Computed values

Within r²SCAN+rVV10 with HSE06 band edges, the Ca2ZnN2(110)/Rb2S3(110) heterointerface is found to have a valence band lineup (Ca2ZnN2 measured from Rb2S3) of 0.75 eV and a conduction band lineup (Ca2ZnN2 measured from Rb2S3) of -0.05 eV.
CrFeAs2 (Pnnm) was studied in r²SCAN, where its 3d-projected electron count per Cr site in the occupied bands equals 5.0, its Cr 3d-band center vs. EF (occupied states) equals -2.44 eV, its 3d-projected electron count per Fe site in the occupied bands equals 6.6, its Fe 3d-band center vs. EF (occupied states) equals -3.17 eV, its 4s-projected electron count per As site in the occupied bands equals 1.7 and its As 4s-band center vs. EF (occupied states) equals -11.64 eV.
GaMo2Ni (F-43m) was studied in HSE, where its E_form equals 0.11 eV/atom.
Within r²SCAN, AlIrPa (P-62m) is found to have a ħω_p (intraband, unscreened) of 2.34 eV, a smallest principal Drude plasma energy ħω_p of 1.92 eV, a lowest bulk plasmon energy of 16.50 eV, a solar energy absorption of an opaque layer of 47 %, a visible light transmission (VLT) through a 10 nm film of 23 % and a width of the energy range where the principal components of Re ε differ in sign of 0.00 eV.
Within GGA-PBEsol, HfN2Zn (P3m1) is found to have a lowest optical-branch frequency at the BZ center (negative for an imaginary mode) of 87.73 cm⁻¹.
Within r²SCAN, FeMnN2 (R3m) is found to have a C11 of 242 GPa, a C12 of 119 GPa, a C13 of 111 GPa, a C33 of 255 GPa, a C44 of 49.3 GPa and a C14 of -17.3 GPa.
Within r²SCAN+rVV10, GeSe3V (P2_1/m) is found to have a relative change in magnetic moment per unit volumetric strain, (dM/M)/(dV/V) of 0.23 and a B of 34.1 GPa.
Within GGA-PBEsol, Cu5S3 (C2/m) is found to have a magnetic moment of 0.00 Bohr magnetons per atom.
Within PET-OMATPES (a learned potential that was trained on r²SCAN), at its own relaxed structure and not DFT's, Mg2Cu (Fddd) is found to have an average volume per atom of 17.7 Å^3/atom. In the lab, it shows a volume of 18.22 Å³/atom (diffraction).
Mg5Zr (C2/m) was studied in r²SCAN, where its width of the energy range where the principal components of Re ε differ in sign equals 0.00 eV and its interband ε2 averaged over 800–2500 nm equals 48.
YZnAl (P-6m2) was studied in r²SCAN, where its E_form equals -0.52 eV/atom.
Within r²SCAN, 119Sn Mössbauer spectroscopy of Gd6Ni2Sn (Immm) is found to have a site-averaged isomer shift δIS (CaSnO3 or SnO2 reference) of 1.83 mm/s.